Computed values

We ran r2SCAN+U on tetragonal cesium potassium iron oxide (CsK<sub>2</sub>FeO<sub>4</sub>) (space group I-42m) and found that its calculated energy gap is 0.93 eV. When monoclinic strontium cadmium zinc oxide (Sr<sub>3</sub>CdZn<sub>5</sub>O<sub>9</sub>) (space group Cc) is calculated with r²SCAN, the high-frequency relative permittivity is 3.89, the lowest zone-center optical phonon frequency is 32 cm-1, the ω<sub>max</sub>(Γ) with LO–TO splitting is 571 cm-1 and the average polar-mode frequency ⟨ω⟩ is 241 cm-1. We ran LDA on zinc-blende CdTe (space group F-43m) (at 1 GPa) and found that its m<sub>h</sub>* (harmonic average over directions) is 0.134 m_0. In experiments on CdTe (F-43m) at ambient pressure, the hole mass is 0.72 m_e. We ran HSE06 on B3 AlP (2 GPa) and found that its calculated energy gap is 2.32 eV. Measurements on AlP (F-43m) at ambient pressure find a band gap of 2.45 eV (300 K, indirect absorption edge). We ran PBEsol on rhombohedral sodium indium oxide (NaInO<sub>2</sub>) (space group R-3m) and found that its C<sub>33</sub> is 144.5 GPa, its C<sub>44</sub> is 43.57 GPa, its Poisson's ratio (Hill) is 0.254, its longitudinal wave speed c<sub>L</sub> in a polycrystal is 5.580 km/s, its aggregate shear-wave velocity V<sub>S</sub> is 3.206 km/s and its θ<sub>D</sub> from the mean sound velocity is 457.3 K. We ran r²SCAN on tetragonal BaMg<sub>2</sub>Pb<sub>2</sub> intermetallic (space group I4/mmm) and found that its enthalpy of formation is -0.50 eV atom⁻¹. We ran r2SCAN+rVV10 on tetragonal niobium selenide (Nb<sub>5</sub>Se<sub>4</sub>) (space group I4/m) and found that its magnetic moment is 0.00 μ_B/atom. We ran optB88-vdW on rhombohedral C (space group R-3m) (3 GPa) and found that its calculated energy gap is 0.00 eV. Experiment gives C (diamond, Fd-3m) at ambient pressure a band gap of 5.5 eV.